- NbSe2Br2 (P-1, 10 atoms per cell, 293 K, diffraction): conventional cell volume (experimental) 260.8 Å³, or 26.08 Å³ per atom
- GaS (hP8, P63/mmc, Z = 4): conventional cell volume (experimental) 172.5 Å³, or 21.57 Å³ per atom
- AlP (F-43m, Z = 4, 300 K): conventional cell volume (experimental) 162.8 Å³, or 20.35 Å³ per atom
- Ca (β, hcp, P63/mmc, 2 atoms per cell, 573 K): conventional cell volume (experimental) 86.57 Å³, or 43.29 Å³ per atom
- RbSb3Se5 (P21/c, 36 atoms per cell, diffraction): conventional cell volume (experimental) 1066 Å³, or 29.61 Å³ per atom
- Gd4RhIn (F-43m, Z = 16, X-ray diffraction): conventional cell volume (experimental) 2575 Å³, or 26.83 Å³ per atom
- Ge4PbO9 (P321, 42 atoms per cell, diffraction): conventional cell volume (experimental) 536.8 Å³, or 12.78 Å³ per atom
- LiGaCl3 (Pnma, 40 atoms per cell, diffraction): conventional cell volume (experimental) 903.1 Å³, or 22.58 Å³ per atom
- Ga2I3 (P21/c, 20 atoms per cell, diffraction): conventional cell volume (experimental) 748.1 Å³, or 37.40 Å³ per atom
- C7NF5 (Cmce, Z = 8, diffraction): conventional cell volume (experimental) 1335 Å³, or 12.83 Å³ per atom
- ScGa2 (Imma, Z = 4, diffraction): conventional cell volume (experimental) 216.7 Å³, or 18.06 Å³ per atom
- SrGa4O7 (C2/c, 48 atoms per cell, diffraction): conventional cell volume (experimental) 677.2 Å³, or 14.11 Å³ per atom
- Mg3As2 (La2O3 type, P-3m1, 5 atoms per cell): conventional cell volume (experimental) 106.1 Å³, or 21.22 Å³ per atom
- Ti2CuS4 (R-3m, hexagonal axes, Z = 12, 293 K, diffraction): conventional cell volume (experimental) 1488 Å³, or 17.72 Å³ per atom
- K2TeBr6 (Fm-3m, Z = 4, diffraction): conventional cell volume (experimental) 1241 Å³, or 34.47 Å³ per atom
- CaRh2 (Fd-3m, 24 atoms per cell, experimental value quoted from Wood and Compton): conventional cell volume (experimental) 426.1 Å³, or 17.75 Å³ per atom